Calculated properties

In experiments on YFeO3 (Pnma), the volume is 11.19 Å³/atom (diffraction). Calculations on YFeO3 (space group Imma) with PBEsol (remark: doubtful) yield an atomic volume of 10.5 Å^3/atom.
Calculations on WMoSn (space group No. 139) ((001)-plane biaxial strain: -0.5%) with HSE12s yield an atomic volume of 18.3 Å^3/atom.
Calculations on MgMo2O6 (space group No. 136) with r2SCAN+rVV10 yield an atomic volume of 10.8 Å^3/atom.
With r²SCAN, we obtain for Nb2RuAu (space group P4/mmm) an atomic volume of 16.6 Å^3/atom.
With HSE06, we obtain for TaNb3Mo4 (space group Pmmm) (+1.6% uniaxial strain along [010]) an atomic volume of 16.5 Å^3/atom.
With r2SCAN+U, we obtain for MgMoF6 (space group No. 148) an atomic volume of 13.3 Å^3/atom.
Experiment gives Ca (Fm-3m) a volume of 43.63 Å³/atom (299 K, diffraction). With LAK, we obtain for fcc Ca (space group Fm-3m) an atomic volume of 43.1 Å^3/atom.
Calculations on YNi4Au (space group No. 216) with r²SCAN yield an atomic volume of 13.8 Å^3/atom.
With r²SCAN, we obtain for Lu3CuO6 (space group No. 2) (under uniaxial strain of +3% in the [100] direction) an atomic volume of 12.3 Å^3/atom.
Calculations on HgBeSe2 (space group I-42d) with r2SCANh yield an atomic volume of 22.2 Å^3/atom.
With PBEsol, we obtain for Mg2AgZnHg2 (space group No. 12) an atomic volume of 19.5 Å^3/atom.
Calculations on RhCu5 (space group No. 155) with r²SCAN yield an atomic volume of 12.0 Å^3/atom.
Calculations on InGaAsP (space group P-4m2) (+0.75% uniaxial strain along [001]) with PBEsol yield an atomic volume of 24.0 Å^3/atom.
With r²SCAN, we obtain for MgZnBe2Te4 (space group No. 10) an atomic volume of 25.4 Å^3/atom.
With r²SCAN, we obtain for BaLaY4O8 (space group Pmc21) an atomic volume of 15.1 Å^3/atom.
Experimentally, Cs2W3O9(TeO3) (P63) has a volume of 16.03 Å³/atom (296 K, diffraction). With MS2, we obtain for Cs2W3O9(TeO3) (space group No. 173) an atomic volume of 16.2 Å^3/atom.
With r²SCAN, we obtain for MgAg2GeS4 (space group No. 111) an atomic volume of 22.4 Å^3/atom.
Calculations on Zr2PtNiSi4 (space group Cmc21) (Cmc21 order with 100% unlike pairs) with PBEsol yield an atomic volume of 15.5 Å^3/atom.
With r²SCAN, we obtain for Ra2AcSbO6 (space group No. 148) an atomic volume of 17.3 Å^3/atom.
Calculations on Cr10MnCu (space group No. 12) with PBEsol yield an atomic volume of 11.1 Å^3/atom.
Calculations on Ca2TaIr4Si3 (space group No. 115) with MS-B86bl yield an atomic volume of 17.6 Å^3/atom.
With r2SCAN-L, we obtain for AgZrNO (space group No. 123) an atomic volume of 12.4 Å^3/atom.
With r2SCAN+rVV10, we obtain for a random alloy of Pb0.257Ba0.743Te (space group Fm-3m) an atomic volume of 40.9 Å^3/atom.
With r²SCAN, we obtain for FeRu3Ga12 (space group No. 38) ((001)-plane biaxial strain: +2.4%) an atomic volume of 17.6 Å^3/atom.